First-principles data

According to DFT (PBEsol), orthorhombic Al2Ru in Fddd has a minimum optical phonon frequency ω_min at the Γ point (imaginary modes negative) of 133.0 cm⁻¹, a mean linear thermal expansivity at 300 K of 8.049 10⁻⁶/K, a thermodynamic Grüneisen parameter γth at 300 K of 1.670, a heat capacity Cp at 300 K of 65.04 J/(mol K) and an entropy at 298.15 K of 65.34 J/(mol K). As measured, it has a heat capacity of 62.01 J/(mol K) (orthorhombic TiSi2 type, ceramic, 300 K, laser flash).
At the DFT (r2SCAN) level, Nb2Si in I4/mcm shows a minimum optical phonon frequency ω_min at the Γ point (imaginary modes negative) of 142.1 cm⁻¹, a mean linear thermal expansivity at 300 K of 5.624 10⁻⁶/K, a thermodynamic Grüneisen parameter γth at 300 K of 1.481, a heat capacity Cp at 300 K of 67.92 J/(mol K) and an entropy at 298.15 K of 76.92 J/(mol K).
At the DFT (r2SCAN) level, orthorhombic NbPb2ScO6 in Amm2 shows a minimum optical phonon frequency ω_min at the Γ point (imaginary modes negative) of 47.06 cm⁻¹, a mean linear thermal expansivity at 300 K of 3.162 10⁻⁶/K, a thermodynamic Grüneisen parameter γth at 300 K of 0.407, a heat capacity Cp at 300 K of 203.8 J/(mol K) and an entropy at 298.15 K of 255.5 J/(mol K).
According to PET-OMAD-S (machine-learned potential), hexagonal BaSe (barium selenide) in P6_3/mmc has a minimum optical phonon frequency ω_min at the Γ point (imaginary modes negative) of 73.57 cm⁻¹, a mean linear thermal expansivity at 300 K of 13.56 10⁻⁶/K, an in-plane (⊥ c) coefficient of linear thermal expansion at 300 K of 10.83 10⁻⁶/K, a linear thermal expansivity along c at 300 K of 19.02 10⁻⁶/K, a thermodynamic Grüneisen parameter γth at 300 K of 1.263 and a heat capacity Cp at 300 K of 49.72 J/(mol K).
According to PET-OMAD-S (machine-learned potential), orthorhombic CsTe in Pbam has a minimum optical phonon frequency ω_min at the Γ point (imaginary modes negative) of 22.79 cm⁻¹, a mean linear thermal expansivity at 300 K of 42.48 10⁻⁶/K, a thermodynamic Grüneisen parameter γth at 300 K of 1.694, a heat capacity Cp at 300 K of 52.56 J/(mol K) and an entropy at 298.15 K of 113.48 J/(mol K).
According to DFT (r2SCAN), WRu2Si in P4/mmm has a minimum optical phonon frequency ω_min at the Γ point (imaginary modes negative) of 139.2 cm⁻¹, a mean linear thermal expansivity at 300 K of 7.389 10⁻⁶/K, a thermodynamic Grüneisen parameter γth at 300 K of 2.444, a heat capacity Cp at 300 K of 93.64 J/(mol K) and an entropy at 298.15 K of 116.04 J/(mol K).
At the DFT (r2SCAN) level, CrB-type nickel monoboride (NiB) shows a minimum optical phonon frequency ω_min at the Γ point (imaginary modes negative) of 201.1 cm⁻¹, a mean linear thermal expansivity at 300 K of 9.046 10⁻⁶/K, a thermodynamic Grüneisen parameter γth at 300 K of 1.895, a heat capacity Cp at 300 K of 37.90 J/(mol K) and an entropy at 298.15 K of 34.48 J/(mol K). Experimentally, it has a heat capacity of 34.63 J/(mol K) (298.15 K) and a standard entropy of 30.1 J/(mol K) (298 K).
According to DFT (PBEsol), In2PAs in P-4m2 has a minimum optical phonon frequency ω_min at the Γ point (imaginary modes negative) of 48.76 cm⁻¹, a mean linear thermal expansivity at 300 K of 4.819 10⁻⁶/K, a thermodynamic Grüneisen parameter γth at 300 K of 0.613, a heat capacity Cp at 300 K of 93.16 J/(mol K) and an entropy at 298.15 K of 142.80 J/(mol K).
According to DFT (PBEsol), hexagonal AgBaP in P6_3/mmc has a minimum optical phonon frequency ω_min at the Γ point (imaginary modes negative) of 70.79 cm⁻¹, a mean linear thermal expansivity at 300 K of 14.31 10⁻⁶/K, an in-plane (⊥ c) coefficient of linear thermal expansion at 300 K of 12.55 10⁻⁶/K, a linear thermal expansivity along c at 300 K of 17.81 10⁻⁶/K, a thermodynamic Grüneisen parameter γth at 300 K of 1.556 and a heat capacity Cp at 300 K of 73.17 J/(mol K).
At the PET-OMAD-S (machine-learned potential) level, tetragonal tin monophosphide (SnP) shows a minimum optical phonon frequency ω_min at the Γ point (imaginary modes negative) of 206.0 cm⁻¹, a mean linear thermal expansivity at 300 K of 8.801 10⁻⁶/K, an in-plane (⊥ c) coefficient of linear thermal expansion at 300 K of 22.81 10⁻⁶/K, a linear thermal expansivity along c at 300 K of -19.21 10⁻⁶/K, a thermodynamic Grüneisen parameter γth at 300 K of 0.664 and a heat capacity Cp at 300 K of 47.24 J/(mol K).
At the DFT (r2SCAN) level, cotunnite-type PbBr2 in Pnma (at 6 GPa) shows a minimum optical phonon frequency ω_min at the Γ point (imaginary modes negative) of 32.08 cm⁻¹, a mean linear thermal expansivity at 300 K of 14.18 10⁻⁶/K, a thermodynamic Grüneisen parameter γth at 300 K of 1.615, a heat capacity Cp at 300 K of 74.76 J/(mol K) and an entropy at 298.15 K of 141.09 J/(mol K). In the lab, PbBr2 (Pnma) at ambient pressure shows a heat capacity of 79.6 J/(mol K) (298 K). In the lab, PbBr2 (orthorhombic, Pnma) at ambient pressure shows a standard entropy of 161.5 J/(mol K) (298 K).
At the DFT (PBEsol) level, HfTi2C in Cmmm shows a minimum optical phonon frequency ω_min at the Γ point (imaginary modes negative) of 145.8 cm⁻¹, a mean linear thermal expansivity at 300 K of 5.773 10⁻⁶/K, a thermodynamic Grüneisen parameter γth at 300 K of 1.007, a heat capacity Cp at 300 K of 85.00 J/(mol K) and an entropy at 298.15 K of 99.88 J/(mol K).
At the PET-OMAD-S (machine-learned potential) level, tetragonal HgCu2SiSe4 in I-42m shows a minimum optical phonon frequency ω_min at the Γ point (imaginary modes negative) of 33.74 cm⁻¹, a mean linear thermal expansivity at 300 K of 6.833 10⁻⁶/K, a thermodynamic Grüneisen parameter γth at 300 K of 0.773, a heat capacity Cp at 300 K of 188.16 J/(mol K) and an entropy at 298.15 K of 310.16 J/(mol K).
At the PET-OMAD-S (machine-learned potential) level, tetragonal LiRbSe in P4/nmm shows a minimum optical phonon frequency ω_min at the Γ point (imaginary modes negative) of 68.35 cm⁻¹, a mean linear thermal expansivity at 300 K of 28.52 10⁻⁶/K, an in-plane (⊥ c) coefficient of linear thermal expansion at 300 K of 35.05 10⁻⁶/K, a linear thermal expansivity along c at 300 K of 15.46 10⁻⁶/K, a thermodynamic Grüneisen parameter γth at 300 K of 1.287 and a heat capacity Cp at 300 K of 72.48 J/(mol K).
At the DFT (r2SCAN) level, orthorhombic Al2GaN3 in Imm2 shows a minimum optical phonon frequency ω_min at the Γ point (imaginary modes negative) of 217.6 cm⁻¹, a mean linear thermal expansivity at 300 K of 3.123 10⁻⁶/K, a thermodynamic Grüneisen parameter γth at 300 K of 0.798, a heat capacity Cp at 300 K of 94.56 J/(mol K) and an entropy at 298.15 K of 70.86 J/(mol K).
At the DFT (PBEsol) level, hcp rhodium metal (Rh) in P6_3/mmc shows a minimum optical phonon frequency ω_min at the Γ point (imaginary modes negative) of 158.3 cm⁻¹, a mean linear thermal expansivity at 300 K of 7.671 10⁻⁶/K, an in-plane (⊥ c) coefficient of linear thermal expansion at 300 K of 7.376 10⁻⁶/K, a linear thermal expansivity along c at 300 K of 8.261 10⁻⁶/K, a thermodynamic Grüneisen parameter γth at 300 K of 2.259 and a heat capacity Cp at 300 K of 24.97 J/(mol K). In experiments on Rh (Fm-3m), the linear thermal expansion coefficient is 8 10⁻⁶/K (273 to 373 K), the Grüneisen parameter is 2.2 (from cV/beta extrapolated to 0 K) and the heat capacity is 25.4 J/(mol K) (293 to 373 K). In experiments on Rh (fcc, Fm-3m), the linear thermal expansion coefficient is 8.4 10⁻⁶/K (298 K). In experiments on Rh (phase not stated), the linear thermal expansion coefficient is 8.5 10⁻⁶/K (313 K, semi-fused).
At the DFT (r2SCAN) level, cubic AlMo in Fd-3m shows a minimum optical phonon frequency ω_min at the Γ point (imaginary modes negative) of 195.8 cm⁻¹, a mean linear thermal expansivity at 300 K of 7.428 10⁻⁶/K, a thermodynamic Grüneisen parameter γth at 300 K of 1.769, a heat capacity Cp at 300 K of 45.04 J/(mol K) and an entropy at 298.15 K of 49.28 J/(mol K).
At the DFT (r2SCAN) level, tetragonal SnIn2Te in I-42d shows a minimum optical phonon frequency ω_min at the Γ point (imaginary modes negative) of 35.81 cm⁻¹, a mean linear thermal expansivity at 300 K of 7.176 10⁻⁶/K, a thermodynamic Grüneisen parameter γth at 300 K of 0.717, a heat capacity Cp at 300 K of 97.60 J/(mol K) and an entropy at 298.15 K of 186.16 J/(mol K).
At the DFT (LDA) level, cubic NbBaO3 (at p = 15 GPa) shows a minimum optical phonon frequency ω_min at the Γ point (imaginary modes negative) of 151.6 cm⁻¹, a mean linear thermal expansivity at 300 K of 3.688 10⁻⁶/K, a thermodynamic Grüneisen parameter γth at 300 K of 1.143, a heat capacity Cp at 300 K of 98.05 J/(mol K) and an entropy at 298.15 K of 102.35 J/(mol K).
According to PET-OMAD-S (machine-learned potential), hexagonal SrNaP in P-62m has a minimum optical phonon frequency ω_min at the Γ point (imaginary modes negative) of 89.17 cm⁻¹, a mean linear thermal expansivity at 300 K of 18.87 10⁻⁶/K, an in-plane (⊥ c) coefficient of linear thermal expansion at 300 K of 15.89 10⁻⁶/K, a linear thermal expansivity along c at 300 K of 24.82 10⁻⁶/K, a thermodynamic Grüneisen parameter γth at 300 K of 1.353 and a heat capacity Cp at 300 K of 72.69 J/(mol K).
According to PET-OMAD-S (machine-learned potential), tetragonal ZrTaN in P4/nmm has a minimum optical phonon frequency ω_min at the Γ point (imaginary modes negative) of 66.39 cm⁻¹, a mean linear thermal expansivity at 300 K of 3.214 10⁻⁶/K, a thermodynamic Grüneisen parameter γth at 300 K of 0.583, a heat capacity Cp at 300 K of 62.88 J/(mol K) and an entropy at 298.15 K of 86.07 J/(mol K).
At the DFT (PBEsol) level, Cd2MgSeTe2 in Imm2 shows a minimum optical phonon frequency ω_min at the Γ point (imaginary modes negative) of 33.48 cm⁻¹, a mean linear thermal expansivity at 300 K of 3.703 10⁻⁶/K, a thermodynamic Grüneisen parameter γth at 300 K of 0.376, a heat capacity Cp at 300 K of 143.94 J/(mol K) and an entropy at 298.15 K of 260.58 J/(mol K).
At the DFT (PBEsol) level, ZrAl2Ge in I4/mmm shows a minimum optical phonon frequency ω_min at the Γ point (imaginary modes negative) of 90.91 cm⁻¹, a mean linear thermal expansivity at 300 K of 11.37 10⁻⁶/K, an in-plane (⊥ c) coefficient of linear thermal expansion at 300 K of 9.862 10⁻⁶/K, a linear thermal expansivity along c at 300 K of 14.38 10⁻⁶/K, a thermodynamic Grüneisen parameter γth at 300 K of 1.700 and a heat capacity Cp at 300 K of 94.16 J/(mol K).
According to DFT (r2SCAN), Fe3GaN in Pm-3m has a minimum optical phonon frequency ω_min at the Γ point (imaginary modes negative) of 175.4 cm⁻¹, a mean linear thermal expansivity at 300 K of 8.528 10⁻⁶/K, a thermodynamic Grüneisen parameter γth at 300 K of 2.025, a heat capacity Cp at 300 K of 107.50 J/(mol K) and an entropy at 298.15 K of 123.40 J/(mol K).
According to DFT (r2SCAN), cubic AgY2Cd in Fm-3m has a minimum optical phonon frequency ω_min at the Γ point (imaginary modes negative) of 62.28 cm⁻¹, a mean linear thermal expansivity at 300 K of 12.84 10⁻⁶/K, a thermodynamic Grüneisen parameter γth at 300 K of 1.546, a heat capacity Cp at 300 K of 101.68 J/(mol K) and an entropy at 298.15 K of 189.04 J/(mol K).
According to DFT (PBEsol), trigonal ordered In0.5Ga0.5Sb in P3m1 has a minimum optical phonon frequency ω_min at the Γ point (imaginary modes negative) of 31.72 cm⁻¹, a mean linear thermal expansivity at 300 K of 5.261 10⁻⁶/K, an in-plane (⊥ c) coefficient of linear thermal expansion at 300 K of 5.066 10⁻⁶/K, a linear thermal expansivity along c at 300 K of 5.652 10⁻⁶/K, a thermodynamic Grüneisen parameter γth at 300 K of 0.573 and a heat capacity Cp at 300 K of 48.18 J/(mol K).
According to DFT (r2SCAN), tetragonal ScCaSe2 in P4/mmm has a minimum optical phonon frequency ω_min at the Γ point (imaginary modes negative) of 94.56 cm⁻¹, a mean linear thermal expansivity at 300 K of 15.55 10⁻⁶/K, an in-plane (⊥ c) coefficient of linear thermal expansion at 300 K of 15.68 10⁻⁶/K, a linear thermal expansivity along c at 300 K of 15.28 10⁻⁶/K, a thermodynamic Grüneisen parameter γth at 300 K of 1.804 and a heat capacity Cp at 300 K of 98.20 J/(mol K).
At the DFT (PBEsol) level, orthorhombic ordered CaSe0.25Te0.75 in Cmmm shows a minimum optical phonon frequency ω_min at the Γ point (imaginary modes negative) of 58.35 cm⁻¹, an average ε∞ of 6.680, a mean linear thermal expansivity at 300 K of 15.69 10⁻⁶/K, a thermodynamic Grüneisen parameter γth at 300 K of 1.502, a heat capacity Cp at 300 K of 49.12 J/(mol K) and an entropy at 298.15 K of 78.38 J/(mol K).
At the DFT (r2SCAN) level, RuSbS in P21/c shows a minimum optical phonon frequency ω_min at the Γ point (imaginary modes negative) of 109.0 cm⁻¹, a mean linear thermal expansivity at 300 K of 6.640 10⁻⁶/K, a thermodynamic Grüneisen parameter γth at 300 K of 1.427, a heat capacity Cp at 300 K of 67.44 J/(mol K) and an entropy at 298.15 K of 77.34 J/(mol K).
According to PET-OMAD-S (machine-learned potential), Zr2SnGeO8 in Cmmm has a minimum optical phonon frequency ω_min at the Γ point (imaginary modes negative) of 82.08 cm⁻¹, a mean linear thermal expansivity at 300 K of 4.319 10⁻⁶/K, a thermodynamic Grüneisen parameter γth at 300 K of 0.949, a heat capacity Cp at 300 K of 229.6 J/(mol K) and an entropy at 298.15 K of 216.7 J/(mol K).
At the PET-OMAD-S (machine-learned potential) level, monoclinic MoAsP in C2/m shows a minimum optical phonon frequency ω_min at the Γ point (imaginary modes negative) of 136.4 cm⁻¹, a mean linear thermal expansivity at 300 K of 8.131 10⁻⁶/K, a thermodynamic Grüneisen parameter γth at 300 K of 1.593, a heat capacity Cp at 300 K of 67.95 J/(mol K) and an entropy at 298.15 K of 76.83 J/(mol K).
According to PET-OMAD-S (machine-learned potential), monoclinic VAsP in C2/m has a minimum optical phonon frequency ω_min at the Γ point (imaginary modes negative) of 158.6 cm⁻¹, a mean linear thermal expansivity at 300 K of 7.011 10⁻⁶/K, a thermodynamic Grüneisen parameter γth at 300 K of 1.157, a heat capacity Cp at 300 K of 66.18 J/(mol K) and an entropy at 298.15 K of 69.75 J/(mol K).